Calculated properties

Q: What does DFT (PBEsol) give for ordered Sc₀.₅Al₀.₅N (space group P3m1) (+0.8% biaxial strain parallel to (0001))?
A: The min. optical phonon freq. at Γ (imag. as negative) is 217.4 1/cm.

Task: estimate the r2SCAN meta-GGA result for ScNi₅ (space group P6/mmm).
Answer: bulk modulus 177 GPa

Q: What does MACE-MPA-0 (machine-learned potential) give for ordered Zr₀.₂₅Ti₀.₅Hf₀.₂₅N (space group P4mm) (remark: without LO-TO splitting)?
A: The highest Γ-point phonon frequency is 567 1/cm.

Task: estimate the r2SCAN meta-GGA result for Na₂HPO₄ (space group Pmn2₁).
Answer: static dielectric constant κ 4.5

Q: What does r²SCAN+U give for Ba₂Co₂O₅ (space group P-1)?
A: The largest atomic magnetic moment is 2.86 Bohr magnetons, the magnetization is 0.04 T and the energetic preference for ferromagnetism over the lowest-lying alternative ordering is -130 meV per magnetic atom.

Q: What does DFT (PBEsol) give for zincblende SiC (-1.6% strain applied along the [110] axis)?
A: The directionally averaged hole effective mass (harmonic mean) is 0.504 mₑ, the modulus of rigidity (Hill average) is 189.0 GPa, the Young's modulus (Voigt–Reuss–Hill average) is 445.8 GPa, the ΔE vs. the undeformed cell is 4.014 meV per atom and the uniaxial stress (tension positive) is -7.636 GPa.
When unstrained SiC (3C, F-43m) is measured, the hole mass is 0.45 m_e. When unstrained SiC (F-43m) is measured, the Young's modulus is 440 GPa (polycrystal, CVD, over 99.99% dense). When unstrained SiC (zinc blende (3C, beta), F-43m) is measured, the shear modulus is 192 GPa (quoted earlier experiment).

Q: What does DFT (PBEsol) give for zincblende GaSb (-3.6% biaxial strain parallel to (001))?
A: The bulk modulus is 63 GPa.
When unstrained GaSb (4-coordinated, F-43m) is measured, the bulk modulus is 56.1 GPa.

Q: What does r2SCAN meta-GGA give for NaYZrS4 (space group P2/m)?
A: The calculated energy band gap is 1.46 eV.

Task: estimate the DFT-LDA result for tetragonal HfH₂ (-0.8% biaxial strain parallel to (001)).
Answer: ab-plane ρ × λ 18.70 10⁻¹⁶ Ω m², bulk resistivity × MFP, c direction 17.16 10⁻¹⁶ Ω m², ΔE vs. the undeformed cell 0.795 meV per atom and mean in-plane stress σ_∥ (positive = tensile) -1.706 GPa

Task: estimate the r²SCAN+U result for Cs3Tl4Fe2F11 (space group I4/mmm).
Answer: formation energy from the elements -2.39 eV atom⁻¹

Q: What does DFT (PBE) give for Ca₃CdPb₂ (space group P-3m1)?
A: The mass per unit volume is 6.04 g/cc, the decomposition energy (negative if stable) is 16 meV per atom, the energy of cohesion is 2.56 eV atom⁻¹ and the total DOS at the Fermi energy is 0.49 per eV per atom.

Task: estimate the HSE06 hybrid DFT result for PbTh₂O₄F₂ (space group P-3m1).
Answer: calculated smallest direct gap 5.25 eV

Task: estimate the DFT (PBEsol) result for the (100) surface of tetragonal LaOCl (space group P4/nmm) (8.1 Å film).
Answer: calculated minimum vertical band gap 4.458 eV

Task: estimate the r²SCAN+rVV10 result for Li₁₀AgN₃ (space group P-6m2).
Answer: mass per unit volume 2.05 g/cc, energy of cohesion 2.80 eV atom⁻¹ and total DOS at the Fermi energy 0.001 per eV per atom

Q: What does an optimally tuned hybrid (PBE-based, with a spin-orbit correction) give for CsAlI₄ (space group I-4)?
A: The offset of the lowest direct gap above the band gap, calculated with the optimally tuned hybrid is 0.07 eV.

Q: What does DFT (PBEsol) give for hexagonal Li₃P (space group P6₃/mmc) (+2% biaxial strain parallel to (0001))?
A: The out-of-plane strain normal to (0001) is -0.114 %.

Q: What does phonons alone in PBEsol, at 300 K give for ThGa₂ (space group P6/mmm)?
A: The electron λ_mfp(300 K) is 21.9 nm.

Task: estimate the r2SCAN meta-GGA result for CaIrAs (space group P213).
Answer: mass per unit volume 7.86 g/cc, decomposition energy (negative if stable) 29 meV per atom, energy of cohesion 4.88 eV atom⁻¹ and total DOS at the Fermi energy 0.20 per eV per atom

Q: What does r²SCAN+rVV10 give for La₂GeI₂ (space group Pmmn)?
A: The mass per unit volume is 5.34 g/cc, the decomposition energy (negative if stable) is 61 meV per atom and the energy of cohesion is 4.51 eV atom⁻¹.

Task: estimate the DFT (PBE) result for alpha-quartz SiO₂ (space group P3₂21) (-2% biaxial strain parallel to (0001)).
Answer: static dielectric constant κ 4.7
In the lab, unstrained SiO2 (quartz, P3121) shows a static permittivity of 4.5 (at 1.8 GHz).

Task: estimate the RPBE result for HfTaNb₂C₄ (space group I-4m2) (remark: doubtful: it includes the strain energy of another functional's geometry).
Answer: formation energy from the elements -0.72 eV atom⁻¹

Q: What does r2SCAN meta-GGA give for KLaSiS₄ (space group P2₁)?
A: The mass per unit volume is 3.02 g/cc, the decomposition energy (negative if stable) is -48 meV per atom and the energy of cohesion is 4.73 eV atom⁻¹.
In experiments on KLaSiS4 (monoclinic), the density is 3.127 g/cm³ (single crystal, from X-ray cell).

Q: What does the RPA on formation and cohesion (on PBEsol's orbitals) give for chalcopyrite CuAlS₂?
A: The ΔE_f^RPA is -1.00 eV atom⁻¹ and the RPA cohesive energy is 3.95 eV atom⁻¹.

Task: estimate the LAK result for SrMg₂P₂ (space group P-3m1).
Answer: mass per unit volume 2.82 g/cc and decomposition energy (negative if stable) -129 meV per atom